{"formula": "Ni3TeO6 (R3, hexagonal axes, 30 atoms per cell, diffraction)", "source": "lab-measured", "unit-cell volume": "310.2 Å³, or 10.34 Å³ per atom"}
{"formula": "NaAlH4 (I41/a, Z = 4, diffraction)", "source": "lab-measured", "unit-cell volume": "286 Å³, or 11.92 Å³ per atom"}
{"formula": "BaTiO3 (cubic perovskite, Pm-3m, 5 atoms per cell, approximate)", "source": "lab-measured", "unit-cell volume": "64 Å³, or 12.80 Å³ per atom"}
{"formula": "K3TiO4F3 (Cmc21, 44 atoms per cell, diffraction)", "source": "lab-measured", "unit-cell volume": "673.7 Å³, or 15.31 Å³ per atom"}
{"formula": "C3H9O2N2Cl (P21, 34 atoms per cell, 293 K, diffraction)", "source": "lab-measured", "unit-cell volume": "322 Å³, or 9.47 Å³ per atom"}
{"formula": "GaN (hexagonal, P63mc, 4 atoms per cell)", "source": "lab-measured", "unit-cell volume": "45.67 Å³, or 11.42 Å³ per atom"}
{"formula": "UB2 (C32, P6/mmm, 3 atoms per cell, B-rich)", "source": "lab-measured", "unit-cell volume": "33.82 Å³, or 11.27 Å³ per atom"}
{"formula": "Hf6Cu7Zn16 (G phase, Mg6Cu16Si7 type, Fm-3m, Z = 4, nominal composition)", "source": "lab-measured", "unit-cell volume": "1732 Å³, or 14.93 Å³ per atom"}
{"formula": "AgCl (fcc, Fm-3m, Z = 4)", "source": "lab-measured", "unit-cell volume": "170 Å³, or 21.26 Å³ per atom"}
{"formula": "EuZnGe (hexagonal ZrBeSi-type, P63/mmc, Z = 2, single crystal, 300 K, synchrotron single-crystal XRD)", "source": "lab-measured", "unit-cell volume": "142.2 Å³, or 23.70 Å³ per atom"}
{"formula": "AlSb (sphalerite, F-43m, 8 atoms per cell, 298 K)", "source": "lab-measured", "unit-cell volume": "231 Å³, or 28.87 Å³ per atom"}
{"formula": "CuSe (klockmannite, P63/mmc, Z = 6)", "source": "lab-measured", "unit-cell volume": "230.3 Å³, or 19.19 Å³ per atom"}